Computed values

DFT-r2SCAN gives alpha-tin(II) sulfide (SnS) a lowest ω_opt(Γ) (< 0 if imaginary) of 39.78 cm-1, an isotropically averaged linear thermal expansion coefficient (TEC) at 300 K of 14.09 10⁻⁶/K, a Grüneisen parameter at 300 K of 0.594, a constant-pressure heat capacity at 300 K of 47.66 J/(mol K) and an entropy at 298.15 K of 77.16 J/(mol K). As measured, it has a linear thermal expansion coefficient of 14.1 10⁻⁶/K (α, 300 K, average over axes), a heat capacity of 49 J/(mol K) (298 K) and a standard entropy of 77 J/(mol K) (298 K, marked uncertain). PET-OMAD-S (machine-learned potential) gives tetragonal AlWMo2 (space group P4/mmm) a lowest ω_opt(Γ) (< 0 if imaginary) of 145.9 cm-1, an isotropically averaged linear thermal expansion coefficient (TEC) at 300 K of 6.884 10⁻⁶/K, a Grüneisen parameter at 300 K of 1.790, a constant-pressure heat capacity at 300 K of 93.08 J/(mol K) and an entropy at 298.15 K of 121.68 J/(mol K). DFT (LDA) predicts that cubic magnesium dioxide (MgO2) (space group Pa-3) has a lowest ω_opt(Γ) (< 0 if imaginary) of 219.3 cm-1, an isotropically averaged linear thermal expansion coefficient (TEC) at 300 K of 7.720 10⁻⁶/K, a Grüneisen parameter at 300 K of 1.106, a constant-pressure heat capacity at 300 K of 53.19 J/(mol K) and an entropy at 298.15 K of 40.71 J/(mol K). DFT-PBEsol predicts that AlGa2N3 (space group Imm2) has a lowest ω_opt(Γ) (< 0 if imaginary) of 174.3 cm-1, an isotropically averaged linear thermal expansion coefficient (TEC) at 300 K of 3.573 10⁻⁶/K, a Grüneisen parameter at 300 K of 0.815, a constant-pressure heat capacity at 300 K of 101.82 J/(mol K) and an entropy at 298.15 K of 86.52 J/(mol K). DFT-PBEsol gives orthorhombic Al2GaSb3 (space group C2221) a lowest ω_opt(Γ) (< 0 if imaginary) of 51.97 cm-1, an isotropically averaged linear thermal expansion coefficient (TEC) at 300 K of 4.633 10⁻⁶/K, a Grüneisen parameter at 300 K of 0.561, a constant-pressure heat capacity at 300 K of 139.02 J/(mol K) and an entropy at 298.15 K of 210.24 J/(mol K). DFT-r2SCAN gives YSc4GaN6 (space group P-3m1) a lowest ω_opt(Γ) (< 0 if imaginary) of 51.20 cm-1, an isotropically averaged linear thermal expansion coefficient (TEC) at 300 K of 9.222 10⁻⁶/K, a Grüneisen parameter at 300 K of 2.036, a constant-pressure heat capacity at 300 K of 237.5 J/(mol K) and an entropy at 298.15 K of 220.4 J/(mol K). DFT-r2SCAN gives MgLaAuP2 (space group P3m1) a lowest ω_opt(Γ) (< 0 if imaginary) of 64.48 cm-1, an isotropically averaged linear thermal expansion coefficient (TEC) at 300 K of 14.28 10⁻⁶/K, an in-plane (⊥ c) coefficient of linear thermal expansion at 300 K of 13.86 10⁻⁶/K, a linear expansion coefficient α∥c at 300 K of 15.12 10⁻⁶/K, a Grüneisen parameter at 300 K of 1.916 and a constant-pressure heat capacity at 300 K of 118.35 J/(mol K). DFT-PBEsol gives cubic AuNiMg2 (space group Fm-3m) a lowest ω_opt(Γ) (< 0 if imaginary) of 97.20 cm-1, an isotropically averaged linear thermal expansion coefficient (TEC) at 300 K of 17.71 10⁻⁶/K, a Grüneisen parameter at 300 K of 2.042, a constant-pressure heat capacity at 300 K of 96.96 J/(mol K) and an entropy at 298.15 K of 140.76 J/(mol K). DFT-r2SCAN predicts that MoRh (space group P4/mmm) has a lowest ω_opt(Γ) (< 0 if imaginary) of 148.2 cm-1, an isotropically averaged linear thermal expansion coefficient (TEC) at 300 K of 7.430 10⁻⁶/K, an in-plane (⊥ c) coefficient of linear thermal expansion at 300 K of 6.408 10⁻⁶/K, a linear expansion coefficient α∥c at 300 K of 9.473 10⁻⁶/K, a Grüneisen parameter at 300 K of 2.364 and a constant-pressure heat capacity at 300 K of 48.64 J/(mol K). DFT-r2SCAN predicts that rhombohedral Pb2SbI (space group R-3m) has a lowest ω_opt(Γ) (< 0 if imaginary) of 39.43 cm-1, an isotropically averaged linear thermal expansion coefficient (TEC) at 300 K of 21.65 10⁻⁶/K, a Grüneisen parameter at 300 K of 1.909, a constant-pressure heat capacity at 300 K of 102.44 J/(mol K) and an entropy at 298.15 K of 224.96 J/(mol K). DFT-PBEsol gives orthorhombic Al2Ga2As3Sb (space group Cmm2) a lowest ω_opt(Γ) (< 0 if imaginary) of 65.80 cm-1, an isotropically averaged linear thermal expansion coefficient (TEC) at 300 K of 4.413 10⁻⁶/K, a Grüneisen parameter at 300 K of 0.552, a constant-pressure heat capacity at 300 K of 183.20 J/(mol K) and an entropy at 298.15 K of 258.24 J/(mol K). DFT-PBEsol predicts that tetragonal Cd2BeSTe2 (space group I-4m2) has a lowest ω_opt(Γ) (< 0 if imaginary) of 45.47 cm-1, an isotropically averaged linear thermal expansion coefficient (TEC) at 300 K of 6.240 10⁻⁶/K, a Grüneisen parameter at 300 K of 0.697, a constant-pressure heat capacity at 300 K of 138.18 J/(mol K) and an entropy at 298.15 K of 221.46 J/(mol K). DFT-r2SCAN gives FeB-type hafnium monosilicide (HfSi) a lowest ω_opt(Γ) (< 0 if imaginary) of 110.0 cm-1, an isotropically averaged linear thermal expansion coefficient (TEC) at 300 K of 7.248 10⁻⁶/K, a Grüneisen parameter at 300 K of 1.620, a constant-pressure heat capacity at 300 K of 44.74 J/(mol K) and an entropy at 298.15 K of 53.60 J/(mol K). PET-OMAD-S (machine-learned potential) predicts that Li2ZnSnS4 (space group I-42m) has a lowest ω_opt(Γ) (< 0 if imaginary) of 88.43 cm-1, an isotropically averaged linear thermal expansion coefficient (TEC) at 300 K of 10.86 10⁻⁶/K, a Grüneisen parameter at 300 K of 0.808, a constant-pressure heat capacity at 300 K of 176.16 J/(mol K) and an entropy at 298.15 K of 219.84 J/(mol K). DFT-r2SCAN predicts that tetragonal AlHg2CuS4 (space group I-4) has a lowest ω_opt(Γ) (< 0 if imaginary) of 35.71 cm-1, an isotropically averaged linear thermal expansion coefficient (TEC) at 300 K of 6.754 10⁻⁶/K, a Grüneisen parameter at 300 K of 0.834, a constant-pressure heat capacity at 300 K of 181.76 J/(mol K) and an entropy at 298.15 K of 280.72 J/(mol K). DFT-PBEsol predicts that monoclinic platinum monosilicide (PtSi) (space group C2/m) has a lowest ω_opt(Γ) (< 0 if imaginary) of 95.13 cm-1, an isotropically averaged linear thermal expansion coefficient (TEC) at 300 K of 6.098 10⁻⁶/K, a Grüneisen parameter at 300 K of 1.417, a constant-pressure heat capacity at 300 K of 45.26 J/(mol K) and an entropy at 298.15 K of 60.14 J/(mol K). In the lab, PtSi (Pnma) shows a linear thermal expansion coefficient of 14 10⁻⁶/K (298 K). PET-OMAD-S (machine-learned potential) gives scheelite lutetium vanadate (LuVO4) a lowest ω_opt(Γ) (< 0 if imaginary) of 96.06 cm-1, an isotropically averaged linear thermal expansion coefficient (TEC) at 300 K of 20.84 10⁻⁶/K, a Grüneisen parameter at 300 K of 2.544, a constant-pressure heat capacity at 300 K of 121.02 J/(mol K) and an entropy at 298.15 K of 128.34 J/(mol K). Experiment gives LuVO4 (zircon, I41/amd) a linear thermal expansion coefficient of 6.34 10⁻⁶/K (298 to 1273 K, average over axes, high-temperature XRD). PET-OMAD-S (machine-learned potential) gives tetragonal WTi (space group P4/nmm) a lowest ω_opt(Γ) (< 0 if imaginary) of 136.6 cm-1, an isotropically averaged linear thermal expansion coefficient (TEC) at 300 K of 6.261 10⁻⁶/K, a Grüneisen parameter at 300 K of 1.218, a constant-pressure heat capacity at 300 K of 47.60 J/(mol K) and an entropy at 298.15 K of 66.88 J/(mol K). DFT-PBEsol gives Ca2NF (space group R-3m) a lowest ω_opt(Γ) (< 0 if imaginary) of 133.9 cm-1, an isotropically averaged linear thermal expansion coefficient (TEC) at 300 K of 20.26 10⁻⁶/K, an in-plane (⊥ c) coefficient of linear thermal expansion at 300 K of 17.15 10⁻⁶/K, a linear expansion coefficient α∥c at 300 K of 26.48 10⁻⁶/K, a Grüneisen parameter at 300 K of 1.825 and a constant-pressure heat capacity at 300 K of 89.76 J/(mol K). DFT-PBEsol gives tetragonal yttrium orthoniobate (YNbO4) (space group I41/amd) a lowest ω_opt(Γ) (< 0 if imaginary) of 84.75 cm-1, a direction-averaged optical dielectric constant of 4.087, an isotropically averaged linear thermal expansion coefficient (TEC) at 300 K of 3.377 10⁻⁶/K, a Grüneisen parameter at 300 K of 0.612, a constant-pressure heat capacity at 300 K of 116.34 J/(mol K) and an entropy at 298.15 K of 132.30 J/(mol K). DFT-r2SCAN gives tetragonal AlMoTi2 (space group P4/mmm) a lowest ω_opt(Γ) (< 0 if imaginary) of 175.4 cm-1, an isotropically averaged linear thermal expansion coefficient (TEC) at 300 K of 7.221 10⁻⁶/K, a Grüneisen parameter at 300 K of 1.316, a constant-pressure heat capacity at 300 K of 92.68 J/(mol K) and an entropy at 298.15 K of 104.72 J/(mol K). DFT-r2SCAN predicts that orthorhombic AlGa3BP5 (space group Imm2) has a lowest ω_opt(Γ) (< 0 if imaginary) of 79.31 cm-1, an isotropically averaged linear thermal expansion coefficient (TEC) at 300 K of 4.179 10⁻⁶/K, a Grüneisen parameter at 300 K of 0.665, a constant-pressure heat capacity at 300 K of 206.6 J/(mol K) and an entropy at 298.15 K of 224.5 J/(mol K). PET-OMAD-S (machine-learned potential) predicts that rhombohedral barium titanium oxide (BaTiO3) (4 GPa) has a lowest ω_opt(Γ) (< 0 if imaginary) of 160.2 cm-1, an isotropically averaged linear thermal expansion coefficient (TEC) at 300 K of 3.942 10⁻⁶/K, an in-plane (⊥ c) coefficient of linear thermal expansion at 300 K of 6.299 10⁻⁶/K, a linear expansion coefficient α∥c at 300 K of -0.771 10⁻⁶/K, a Grüneisen parameter at 300 K of 0.598 and a constant-pressure heat capacity at 300 K of 101.35 J/(mol K). As measured, BaTiO3 (P4mm) at ambient pressure has a linear thermal expansion coefficient of 10 10⁻⁶/K (ceramic, 273 to 1273 K) and a linear thermal expansion coefficient of 6.4 10⁻⁶/K (along c). As measured, BaTiO3 (tetragonal perovskite, P4mm) at ambient pressure has a Grüneisen parameter of 1 (293 K). As measured, BaTiO3 (tetragonal, P4mm) at ambient pressure has a linear thermal expansion coefficient of 15.7 10⁻⁶/K (single crystal, in the basal plane, 293 K) and a heat capacity of 102 J/(mol K). DFT-PBEsol gives tetragonal calcium tungsten oxide (CaWO4) (space group I41/a) a lowest ω_opt(Γ) (< 0 if imaginary) of 73.05 cm-1, an isotropically averaged linear thermal expansion coefficient (TEC) at 300 K of 10.65 10⁻⁶/K, a Grüneisen parameter at 300 K of 1.061, a constant-pressure heat capacity at 300 K of 114.60 J/(mol K) and an entropy at 298.15 K of 129.90 J/(mol K). Experimentally, CaWO4 (I41/a) has a linear thermal expansion coefficient of 14.1 10⁻⁶/K (scheelite, polycrystal, 298 to 1123 K, dilatometry), a Grüneisen parameter of 1.13 (tetragonal, 295 K, Hill average of measured adiabatic single-crystal elastic constants), a heat capacity of 114.1 J/(mol K) (single crystal, 298.15 K, adiabatic calorimetry) and a standard entropy of 30.2 cal/(mol K) (scheelite, 298 K). DFT-r2SCAN gives A15 Nb3Te a lowest ω_opt(Γ) (< 0 if imaginary) of 113.7 cm-1, an isotropically averaged linear thermal expansion coefficient (TEC) at 300 K of 7.903 10⁻⁶/K, a Grüneisen parameter at 300 K of 1.952, a constant-pressure heat capacity at 300 K of 96.96 J/(mol K) and an entropy at 298.15 K of 129.48 J/(mol K). PET-OMAD-S (machine-learned potential) predicts that InAlO2 (space group P63/mmc) has a lowest ω_opt(Γ) (< 0 if imaginary) of 45.25 cm-1, an isotropically averaged linear thermal expansion coefficient (TEC) at 300 K of 7.679 10⁻⁶/K, an in-plane (⊥ c) coefficient of linear thermal expansion at 300 K of 6.878 10⁻⁶/K, a linear expansion coefficient α∥c at 300 K of 9.283 10⁻⁶/K, a Grüneisen parameter at 300 K of 1.369 and a constant-pressure heat capacity at 300 K of 76.88 J/(mol K). PET-OMAD-S (machine-learned potential) gives cubic Ti3HfCN3 (space group Pm-3m) a lowest ω_opt(Γ) (< 0 if imaginary) of 193.5 cm-1, an isotropically averaged linear thermal expansion coefficient (TEC) at 300 K of 6.670 10⁻⁶/K, a Grüneisen parameter at 300 K of 1.655, a constant-pressure heat capacity at 300 K of 148.16 J/(mol K) and an entropy at 298.15 K of 127.44 J/(mol K). PET-OMAD-S (machine-learned potential) predicts that CaAl2S4 (space group I422) has a lowest ω_opt(Γ) (< 0 if imaginary) of 75.52 cm-1, an isotropically averaged linear thermal expansion coefficient (TEC) at 300 K of 18.00 10⁻⁶/K, an in-plane (⊥ c) coefficient of linear thermal expansion at 300 K of 22.17 10⁻⁶/K, a linear expansion coefficient α∥c at 300 K of 9.653 10⁻⁶/K, a Grüneisen parameter at 300 K of 1.255 and a constant-pressure heat capacity at 300 K of 155.19 J/(mol K). DFT-PBEsol predicts that Heusler Pd2MgSb has a lowest ω_opt(Γ) (< 0 if imaginary) of 90.40 cm-1, an isotropically averaged linear thermal expansion coefficient (TEC) at 300 K of 18.98 10⁻⁶/K, a Grüneisen parameter at 300 K of 2.929, a constant-pressure heat capacity at 300 K of 101.64 J/(mol K) and an entropy at 298.15 K of 168.48 J/(mol K). DFT-r2SCAN gives tetragonal aluminium nitride (AlN) (space group P42/mnm) a lowest ω_opt(Γ) (< 0 if imaginary) of 129.8 cm-1, an isotropically averaged linear thermal expansion coefficient (TEC) at 300 K of 2.808 10⁻⁶/K, a Grüneisen parameter at 300 K of 0.729, a constant-pressure heat capacity at 300 K of 29.90 J/(mol K) and an entropy at 298.15 K of 19.976 J/(mol K). As measured, AlN (P63mc) has a standard entropy of 20.2 J/(mol K) (single crystal, 298 K). As measured, AlN (wurtzite, P63mc) has a linear thermal expansion coefficient of 4.3 10⁻⁶/K (ceramic, 293 to 473 K, hot-pressed) and a heat capacity of 30.1 J/(mol K) (298 K). DFT (LDA) gives cubic cadmium(II) fluoride (CdF2) a lowest ω_opt(Γ) (< 0 if imaginary) of 245.4 cm-1, an isotropically averaged linear thermal expansion coefficient (TEC) at 300 K of 14.87 10⁻⁶/K, a Grüneisen parameter at 300 K of 1.956, a constant-pressure heat capacity at 300 K of 68.04 J/(mol K) and an entropy at 298.15 K of 78.81 J/(mol K). Measurements on it find a linear thermal expansion coefficient of 22 10⁻⁶/K (fluorite, single crystal, 295 K), a Grüneisen parameter of 2.45, a heat capacity of 66 J/(mol K) (298 K) and a standard entropy of 77.4 J/(mol K) (single crystal, 298 K). DFT-r2SCAN predicts that monoclinic Sn2HfGeO8 (space group C2/m) has a lowest ω_opt(Γ) (< 0 if imaginary) of 95.29 cm-1, an isotropically averaged linear thermal expansion coefficient (TEC) at 300 K of 3.425 10⁻⁶/K, a Grüneisen parameter at 300 K of 0.840, a constant-pressure heat capacity at 300 K of 220.6 J/(mol K) and an entropy at 298.15 K of 205.9 J/(mol K).